Calculated properties

Formula & Symmetry & System & expt. & Method & Atomic volume [Å³/atom] \\
\hline
cubic LiGa₂ & Fm3̄m & - & - & r2SCAN & 17.1 \\
L12 Ni3Ge & Pm-3m & - & - & r2SCAN & 11.1 \\
NaCuSe & P63/mmc & - & NaCuSe (P4/nmm): volume = 19.11 Å³/atom (diffraction) & r2SCAN & 19.9 \\
GaB2P3 & I-4m2 & - & - & PBEsol & 14.1 \\
hexagonal SrMgGe & P6̄m2 & - & - & PBEsol & 27.5 \\
MgGeF6 & R-3 & - & - & r2SCAN & 11.9 \\
KO3Br & R3m & +1.2% biaxial strain in the (0001) plane & unstrained KO3Br (R3m): volume = 16.95 Å³/atom (diffraction) & vdW-DF-cx & 16.6 \\
tetragonal NiCu & I4₁/amd & - & - & PBEsol & 10.8 \\
LiAlS2 & Pna21 & - & - & r2SCAN & 19.9 \\
hexagonal TlCo₂SbO₆ & P6̄c2 & no spin & - & r2SCAN & 14.7 \\
triclinic Ba₂P₂PoS₅ & P1̄ & - & - & r2SCAN+rVV10 & 27.4 \\
AlB2-type NbB₂ & P6/mmm & - & - & PET-MAD-S 1.6 (machine-learned potential) & 9.3 \\
tetragonal YNi₂B₂C & I4/mmm & - & - & CHGNet 0.3.0 (machine-learned potential) & 10.9 \\
tetragonal TiTa₂NbGe₄ & I4̄m2 & - & - & PET-OMAD-S (machine-learned potential) & 17.4 \\
rhombohedral Li₅Zn₄Ta₇O₂₄ & R3 & - & - & r2SCAN & 10.7 \\
orthorhombic NaAg₃O₂ & Ibam & - & volume = 16.00 Å³/atom (diffraction) & r2SCAN & 15.8 \\
trigonal SrTc₂O₆ & P3̄1m & - & - & r2SCAN & 13.9 \\
BN & F-43m & +3% biaxial strain in the (001) plane & unstrained BN (F-43m): volume = 5.91 Å³/atom (diffraction) & PBE+D3 & 6.2 \\
tetragonal InAl₂P₂As & I4̄m2 & - & - & SCAN & 22.8 \\
InAl2N3 & P3m1 & - & - & LDA & 11.8 \\
tetragonal LuBi₂O₄Cl & P4/mmm & - & volume = 16.18 Å³/atom (diffraction) & PET-OMAD-S (machine-learned potential) & 16.3 \\
NaEu2BiO6 & R3 & - & - & r2SCAN+rVV10 & 14.5 \\
rhombohedral FeCrS₃ & R3c & - & - & r2SCAN & 17.0 \\
tetragonal IrCuIn₂ & P4/mmm & - & - & r2SCAN+SOC & 16.8 \\
orthorhombic CsCu₂Br₃ & Cmcm & - & volume = 29.52 Å³/atom (diffraction) & r2SCAN+rVV10 & 27.9 \\
cubic Rb₃TlCl₄ & Im3̄m & - & - & r2SCAN+rVV10 & 28.7 \\
BaCd & Pm-3m & - & - & RPBE & 41.4 \\
D022 HfAl₃ & I4/mmm & - & - & PBE & 17.3 \\
rhombohedral CaLuCuTe₃ & R3m & - & - & r2SCAN & 29.0 \\
trigonal YGaN₂ & P3m1 & -1.5% biaxial strain in the (11-20) plane & - & LDA & 14.1 \\
NaN2 & P4/mmm & - & - & r2SCAN & 12.6 \\
Pt4TlAs4P2 & C2/c & - & - & r2SCAN & 18.8 \\